Ni3Cr(PO4)4 (Pm) by DFT-HSE06 => largest sphere-integrated Cr moment magnitude 1.84 Bohr magnetons, largest sphere-integrated Ni moment magnitude 1.67 Bohr magnetons, largest sphere-integrated O moment magnitude 0.15 Bohr magnetons
LiC4PN4F2 (Pbcm) by r2SCAN with spin–orbit coupling => spin splitting ΔE_VB 0.00 meV, linear-in-k valence-band spin-splitting parameter 0.00 eV Å, spin-orbit-induced spin splitting in the conduction band 0.00 meV, linear spin-splitting coefficient of the conduction band 0.00 eV Å
strontium hexafluorogermanate (SrGeF6) (R-3) by DFT-r2SCAN => vibrational free energy F_vib at T = 50 K 53 meV per atom, vibrational free energy F_vib at T = 100 K 50 meV per atom, vibrational free energy F_vib at T = 200 K 34 meV per atom, vibrational free energy F_vib at T = 298 K 10 meV per atom, vibrational free energy F_vib at T = 600 K -101 meV per atom, vibrational free energy F_vib at T = 1000 K -305 meV per atom
K2Ti2O5 (C2/m) by DFT-r2SCAN => mean atomic volume 17 Å3/atom
tetragonal strontium stannate (I4/mcm), +3% biaxial strain in the (001) plane, other dimensions held by DFT-HSE06 => mean nearest-neighbor separation 2.194 Å, shortest O–neighbor distance in the first coordination shell 2.054 Å, longest center-to-vertex distance in the O coordination polyhedron 2.101 Å
AgCO2N3 (Pbcm) by DFT-r2SCAN => ρ 3.33 g/cm3, energy above the convex hull of competing phases 766 meV per atom, cohesion energy 4.17 eV atom⁻¹
TiFe3Tl2 (P4/mmm) by PBEsol+SOC (remark: doubtful) => D(E) averaged from about 0.2 eV below to about 0.2 eV above E_F 0.858 states/eV per atom, largest single-site spin moment (m_max) 2.553 Bohr magnetons, highest atom-resolved orbital moment m_L in absolute value 0.133 Bohr magnetons
KNa2RhBr6 (R3) by r2SCAN+rVV10 => electric field gradient V_zz at K 0.23 ×10²¹ V/m², quadrupole asymmetry parameter for potassium 0.00, absolute value of eQV_zz/h at the potassium nucleus 0.339 MHz, highest NQR transition frequency for K 0.170 MHz, electric field gradient V_zz at Rh 0.37 ×10²¹ V/m², quadrupole asymmetry parameter for rhodium 0.00
Mg8Ag2Sn (C2/m) by DFT-r2SCAN => real part of the dielectric constant at a wavelength of 633 nm -24, imaginary part of the dielectric constant at a wavelength of 633 nm 18
Sn2Se3S (Pmn2_1) by DFT-HSE06 => computed bandgap 1.2 eV
Sc6NiGe2 (P-62m) by DFT-r2SCAN => real part of the dielectric constant at a wavelength of 633 nm 3.0, imaginary part of the dielectric constant at a wavelength of 633 nm 11
beta-silicon nitride, electrons as charge carriers by PBEsol on HSE06 bands => phonon cutoff energy 143 meV
gallium molybdate (Ga2Mo3O12) (Pbcn) by DFT-r2SCAN => bulk modulus 40.2 GPa
Zr3GeP (P-1) by r2SCAN+rVV10 => formation enthalpy -1.0 eV atom⁻¹
Cu7Ge3 (C2/m) by DFT-r2SCAN => imaginary part of the dielectric constant due to interband transitions at 3 eV 11, imaginary part of the dielectric constant due to interband transitions at 5 eV 8.7
KAs(001) surface (P2_12_12_1), 17.3 Å film by DFT-PBEsol => E_vac − E_CBM 1.2 eV
SrCo2GeO6 (P-31m), no spin by r2SCAN+U => formation enthalpy -1.9 eV atom⁻¹
amorphous Si0.88Ca0.12O0.734N0.764 by r2SCAN+rVV10 (remark: a learned potential made the glass) => harmonic specific heat at 100 K 0.219 J g⁻¹ K⁻¹, harmonic specific heat at 150 K 0.369 J g⁻¹ K⁻¹, harmonic specific heat at 200 K 0.501 J g⁻¹ K⁻¹, harmonic specific heat at 250 K 0.613 J g⁻¹ K⁻¹, harmonic specific heat at room temperature 0.707 J g⁻¹ K⁻¹, harmonic specific heat at 400 K 0.849 J g⁻¹ K⁻¹
In2HfO5 (Cmcm) by DFT-PBEsol => computed minimum direct band gap 2.548 eV
CsCl-type HfCo by DFT-PBE => mean atomic volume 16 Å3/atom [observed: volume = 15.84 Å³/atom (diffraction)]
SeOF2 (P21) by r2SCAN+rVV10 => DOS effective mass m_d* of the conduction band 7.4 m_0, conduction band effective density of states N_c at room temperature 5e+20 per cm³, ΔE to next CB 0.00 eV, effective mass (holes) 6.4 m_0, hole density-of-states effective mass 7.8 m_0, N_v at room temperature 5.5e+20 per cm³
gallium bismuthide (GaBi) (P2_1/m) by r2SCAN+rVV10 => G-modulus 7.1 GPa, modulus of elasticity 20.3 GPa, Poisson's ratio 0.43, ρ 8.89 g/cm3, bulk modulus 50.1 GPa, universal anisotropic index 25
ScNiRu2B (P4/mmm) by DFT-r2SCAN => Sc 3d orbital occupancy per atom 1.7, centre of gravity of the occupied Sc 3d states with respect to the Fermi energy -2.11 eV, Ni 3d orbital occupancy per atom 8.7, centre of gravity of the occupied Ni 3d states with respect to the Fermi energy -2.26 eV, Ru 4d orbital occupancy per atom 7.3, centre of gravity of the occupied Ru 4d states with respect to the Fermi energy -2.42 eV
NiRh2Zn (I-4m2) by DFT-r2SCAN => Ni 3d orbital occupancy per atom 8.8, centre of gravity of the occupied Ni 3d states with respect to the Fermi energy -1.86 eV, Rh 4d orbital occupancy per atom 8.4, centre of gravity of the occupied Rh 4d states with respect to the Fermi energy -2.92 eV, Zn 3d orbital occupancy per atom 10, centre of gravity of the occupied Zn 3d states with respect to the Fermi energy -7.32 eV